NaAg2Pr3Br12 (P3)
functional: r2SCAN+rVV10
V/N: 27.0 Å³ per atom

rock salt zirconium carbide, (001) in-plane biaxial strain of +2.25%, no out-of-plane cell relaxation
functional: GGA-PBEsol
in-plane ρ0 × λ (⊥ c): 29.81 10⁻¹⁶ Ω m²
ρλ product along [001]: 33.36 10⁻¹⁶ Ω m²
ΔE vs. the undeformed cell: 22.44 meV/atom
mean in-plane stress (negative in compression): 11.85 GPa

β-magnesium arsenide
functional: r2SCAN meta-GGA
formation energy from the elements: -0.76 eV per atom
observed: Mg3As2 (phase not stated): formation enthalpy -371.5 kJ/mol, or -0.7701 eV/atom (298 K)

half-Heusler LiMgSb
functional: HSE06 hybrid DFT
formation energy from the elements: -0.48 eV per atom

trigonal MgZn₂S₃ (P3m1)
functional: DFT-LDA
V/N: 19.6 Å³ per atom

monoclinic CaLaMn₂O₆ (P2₁/m)
functional: r2SCAN meta-GGA
mass density: 5.72 g/cc
energy above the convex hull of competing phases: 0 meV/atom
cohesive energy of the solid: 5.79 eV per atom
density of states at the Fermi energy: 0.14 per eV per atom
observed: La0.5Ca0.5MnO3 (alloy, orthorhombic perovskite, Pnma): density 5.69 g/cm³ (powder XRD Rietveld)

CuPt-ordered In₀.₅Al₀.₅P
functional: PBEsol on HSE06 bands with spin–orbit coupling
directionally averaged electron mobility at room temperature: 301.7 cm2/V·s
electron mobility in the ab plane at room temperature: 278.5 cm2/V·s
μn (∥ c, T = 300 K): 348.0 cm2/V·s
directionally averaged hole mobility at room temperature: 167.8 cm2/V·s
basal-plane μp at room temperature: 221.9 cm2/V·s
c-axis μp at room temperature: 59.69 cm2/V·s
observed: In0.5Al0.5P (alloy, F-43m): electron mobility 400 cm²/(V s) (1e+17 carriers per cm³, 300 K, n-type, Se-doped)

trigonal In₃N₂As (P3m1)
functional: r2SCAN+rVV10
N(E) within ~0.2 eV of EF: 0.145 states/eV per atom
directionally averaged bare plasma frequency: 2.308 eV
free-carrier plasma energy in the ab plane: 2.650 eV
bare c-axis plasma frequency ωp,c: 1.389 eV
bulk resistivity × MFP, directional mean: 53.44 10⁻¹⁶ Ω m²
in-plane ρ0 × λ (⊥ c): 40.95 10⁻¹⁶ Ω m²

trigonal Cd₅HgTe₆ (P3m1)
functional: Stillinger-Weber (force field)
G_VRH: 18.94 GPa
VRH Young's modulus: 49.49 GPa
elastic stiffness coefficient c11: 69.27 GPa
elastic stiffness coefficient c12: 30.89 GPa
elastic stiffness coefficient c13: 27.61 GPa
elastic stiffness coefficient c33: 72.45 GPa

tetragonal Rh₃Ge₄ (I4₁/a)
functional: DFT-LDA
magnetization M: 0.00 μ_B/atom

tetragonal ThPI (P4/nmm)
functional: r2SCAN+rVV10
V/N: 30.2 Å³ per atom

hexagonal zirconium diboride (P6/mmm), at the lattice parameters of TiB₂
functional: GGA-PBEsol
average nearest-neighbour interatomic distance: 1.948 Å
avg. NN distance at the Zr site (12 neighbors): 2.360 Å

hexagonal NaSnN (P6₃mc)
functional: GGA-PBEsol
mass density: 4.975 g/cc
average nearest-neighbour interatomic distance: 2.295 Å
cell parameter a: 3.321 Å
unit cell dimension c: 10.88 Å
avg. NN distance at the N site (3 neighbors): 2.199 Å
observed: a = 3.331, c = 10.892 Å (220 K, diffraction)

monoclinic Y₂Sc₅Cl₁₀ (Cm)
functional: r2SCAN meta-GGA
maximum magnetic moment on an individual atom: 0.31 μ_B
magnetic polarization J: 0.01 T
abs(P(EF)): 34 %
energy change from FM to the most stable non-FM ordering: 3 meV per magnetic atom

ScCu2In (Fm-3m), on the lattice of TiCu2In
functional: PET-OMAD-S (machine-learned potential)
K0: 143 GPa

tetragonal silica (I4₁/amd)
functional: GGA-PBEsol
formation energy from the elements: -2.76 eV per atom
observed: SiO2 (cristobalite): formation enthalpy -909.5 kJ/mol (298 K)

triclinic AgCoF₅ (P1̄)
functional: r2SCAN+U
maximum magnetic moment on an individual atom: 3.06 μ_B
magnetic polarization J: 0.00 T
energy change from FM to the most stable non-FM ordering: -30 meV per magnetic atom

rhombohedral B₄N₃P (R3̄m), freestanding sheet, 5L
functional: PBE+D3(BJ)
energy of cleavage: 0.32 J m-2

triclinic Cs₃Mn₅O₁₂ (P1)
functional: r2SCAN+U
mass density: 3.88 g/cc

CsNaI2 (P4/mmm)
functional: PET-OMAD-S (machine-learned potential)
remark: doubtful: the cell and its end members may not have kept one structure
NaI–CsI mixing energy (Fm3̄m endmembers as reference): 101.3 meV/atom

cubic K₂AgNiF₆ (Fm3̄m)
functional: r2SCAN meta-GGA
V/N: 14.4 Å³ per atom

cubic CoCu₇Be₈ (Pm3̄m)
functional: r2SCAN meta-GGA
mass density: 6.32 g/cc
energy above the convex hull of competing phases: 3 meV/atom
cohesive energy of the solid: 4.03 eV per atom
density of states at the Fermi energy: 0.23 per eV per atom

rhombohedral Ba₂Rh₃Pt (R3̄m)
functional: r2SCAN+rVV10
remark: the magnetic order is undecided
maximum magnetic moment on an individual atom: 0.19 μ_B
magnetic polarization J: 0.05 T
abs(P(EF)): 38 %
energy change from FM to the most stable non-FM ordering: 1.3 meV per magnetic atom

Na3LiBr4 (Pm-3m)
functional: GGA-PBE
⟨ε∞⟩: 2.935
directionally averaged long-wavelength refractive index: 1.713
refractive index difference ne − no: 0.000